1. SrPdCuGe2 (I-4m2), at 16 GPa: WC DOS near E_F (about ±0.2 eV) 0.448 states/eV per atom
2. (110)-oriented IrGe surface (Pnma), 7.5 Å thick: HSE06 DOS near E_F (about ±0.2 eV) 0.359 states/eV per atom
3. B19 NbPt: r2SCAN+D3(BJ) DOS near E_F (about ±0.2 eV) 0.805 states/eV per atom, average electron speed at the Fermi level 4.316 10⁵ m/s
4. antiperovskite Co4N: PBEsol DOS near E_F (about ±0.2 eV) 1.329 states/eV per atom, spin polarization around the Fermi energy -79.61 %, highest spin magnetic moment among all atomic sites 1.914 μB; vs experiment: Co4N (Pm-3m): ordered moment 1.75 μB (film, for Co, 17 K, polarised neutron reflectivity at 0.5 T)
5. TiRhCoCd (F-43m): PBEsol DOS near E_F (about ±0.2 eV) 0.295 states/eV per atom, average electron speed at the Fermi level 3.400 10⁵ m/s, VRH shear modulus G 61.31 GPa, Young's modulus (Voigt–Reuss–Hill average) 166.0 GPa, elastic stiffness constant C11 248.9 GPa, elastic stiffness constant C12 159.8 GPa
6. PuSe2 (P4/nmm), under biaxial strain of +1% in the (001) plane: PBEsol+SOC DOS near E_F (about ±0.2 eV) 1.988 states/eV per atom, highest spin magnetic moment among all atomic sites 4.651 μB, maximum on-site orbital magnetic moment (absolute value) 2.496 μB
7. NbTi2AlB (P4/mmm), lattice parameters set to HfTi2AlB values: r2SCAN+SOC DOS near E_F (about ±0.2 eV) 0.621 states/eV per atom
8. Ba2RuZnO6 (Fm-3m), +1% uniaxial strain along [111]: r2SCAN (remark: not the ground state) DOS near E_F (about ±0.2 eV) 0.504 states/eV per atom, spin polarization around the Fermi energy 100 %, highest spin magnetic moment among all atomic sites 1.192 μB, strain energy per atom 0.843 meV/atom, tension-positive uniaxial stress 2.046 GPa
9. Mg2Co2Ge (P4/mbm): PBEsol+SOC DOS near E_F (about ±0.2 eV) 0.747 states/eV per atom, highest spin magnetic moment among all atomic sites 0.102 μB, maximum on-site orbital magnetic moment (absolute value) 0.002 μB
10. Fe7Mn3 (P3m1): r2SCAN (remark: doubtful: the cells may be in different spin or electronic states, so their differences needn't come from the stated change) DOS near E_F (about ±0.2 eV) 1.190 states/eV per atom
11. ZrTiPbO2 (Cmcm): LDA DOS near E_F (about ±0.2 eV) 0.720 states/eV per atom, highest spin magnetic moment among all atomic sites 0.000 μB
12. ScAlGe (Cmcm): r2SCAN DOS near E_F (about ±0.2 eV) 0.284 states/eV per atom
13. NiSi2 (Pnnm): WC DOS near E_F (about ±0.2 eV) 0.296 states/eV per atom
14. Mo2Si (P-3m1): vdW-DF2 DOS near E_F (about ±0.2 eV) 0.812 states/eV per atom, average electron speed at the Fermi level 5.007 10⁵ m/s
15. Zn2Cu (P4/nmm): AM05 DOS near E_F (about ±0.2 eV) 0.214 states/eV per atom
16. BaCuGa (P-6m2), on the lattice of BaPdGa: HSE06 DOS near E_F (about ±0.2 eV) 0.787 states/eV per atom, average electron speed at the Fermi level 4.388 10⁵ m/s
17. LaRhP (P63/mmc): r2SCAN-L DOS near E_F (about ±0.2 eV) 0.875 states/eV per atom
18. TiPtAu2 (Cmcm): SOGGA11 DOS near E_F (about ±0.2 eV) 0.770 states/eV per atom
19. LaNi4Zn (Cmmm): HSE06 DOS near E_F (about ±0.2 eV) 0.392 states/eV per atom, VRH shear modulus G 53.76 GPa, Young's modulus (Voigt–Reuss–Hill average) 141.2 GPa, Poisson's ratio from the Hill-averaged bulk and shear moduli 0.313, polycrystalline longitudinal sound velocity 4.872 km/s, transverse sound velocity v_t of the polycrystalline aggregate 2.541 km/s
20. Sb2AlP2As (P-3m1): r2SCAN DOS near E_F (about ±0.2 eV) 0.346 states/eV per atom, VRH shear modulus G 44.80 GPa, Young's modulus (Voigt–Reuss–Hill average) 114.2 GPa, elastic stiffness constant C11 135.9 GPa, elastic stiffness constant C12 54.55 GPa, elastic stiffness constant C13 60.94 GPa
21. RuCuZnSn (F-43m): HSEsol DOS near E_F (about ±0.2 eV) 0.405 states/eV per atom, average electron speed at the Fermi level 7.596 10⁵ m/s
22. Sc6Sn2O, (0001)-oriented slab, thickness t ≈ 10 Å (ordered-cell indices), Y substitution at the outermost Sc sites: r2SCAN DOS near E_F (about ±0.2 eV) 1.129 states/eV per atom
23. IrCuZnGa (I-4m2): TM DOS near E_F (about ±0.2 eV) 0.308 states/eV per atom, average electron speed at the Fermi level 7.245 10⁵ m/s
24. Co4PtPd3 (R3m): r2SCAN DOS near E_F (about ±0.2 eV) 0.875 states/eV per atom, spin polarization around the Fermi energy -63.71 %, highest spin magnetic moment among all atomic sites 2.084 μB